HSE run on NaNpMo2O8 (space group I-4) finished: theoretical least direct gap = 1.70 eV
r2SCAN+U run on SrCa3Cu2O6 (space group Cm) finished: theoretical least direct gap = 1.77 eV
r²SCAN run on GeIrO4 (space group P21/c) finished: theoretical least direct gap = 0.25 eV
HSE run on Gd2NF3 (space group Ibam) finished: theoretical least direct gap = 4.13 eV
r²SCAN run on Ba4Ce3O10 (space group I4/mmm) finished: theoretical least direct gap = 2.68 eV
HSE run on Pb7Fe7F34 (space group P-1) finished: theoretical least direct gap = 1.65 eV, theoretical band gap with spin-orbit coupling = 1.59 eV
HSE run on Mg2VO3 (space group P-3m1) finished: theoretical least direct gap = 3.41 eV
HSE run on Sr3InAs3 (space group Pnma) finished: theoretical least direct gap = 1.15 eV, theoretical band gap with spin-orbit coupling = 1.08 eV
HSE run on K2Zn3RhF12 (space group C2/m) finished: theoretical least direct gap = 1.46 eV
HSE06+D3 run on CdGeO3 ilmenite (space group R-3) finished: theoretical least direct gap = 3.71 eV, density = 7.00 g/cm³, energy above competing phases = 5 meV/atom; vs expt.: CdGeO3 (diopside type, C2/c): density = 5.7 g/cm³ (direct density measurement)
HSE run on LiCrV(P2O7)2 (space group P1) finished: theoretical least direct gap = 2.76 eV
HSE run on FePO4 (ferric phosphate) (space group P2_1/c) finished: theoretical least direct gap = 4.42 eV
HSE run on KBaSrYTi4O12 (space group Amm2) finished: theoretical least direct gap = 3.89 eV, theoretical band gap with spin-orbit coupling = 3.88 eV, density = 4.79 g/cm³, energy above competing phases = 23 meV/atom
r2SCANh run on InAlP2 (space group I-42d), at the r2SCAN geometry finished: theoretical least direct gap = 2.46 eV; vs expt.: Al0.5In0.5P (alloy, F-43m): smallest direct gap = 2.69 eV (film, 5 K)
HSE run on CuMgInTe3 (space group I-42d) finished: theoretical least direct gap = 1.45 eV, theoretical band gap with spin-orbit coupling = 1.22 eV
HSE run on Ag2AuRhS4 (space group Pbam) finished: theoretical least direct gap = 1.74 eV, density = 6.73 g/cm³, energy above competing phases = 39 meV/atom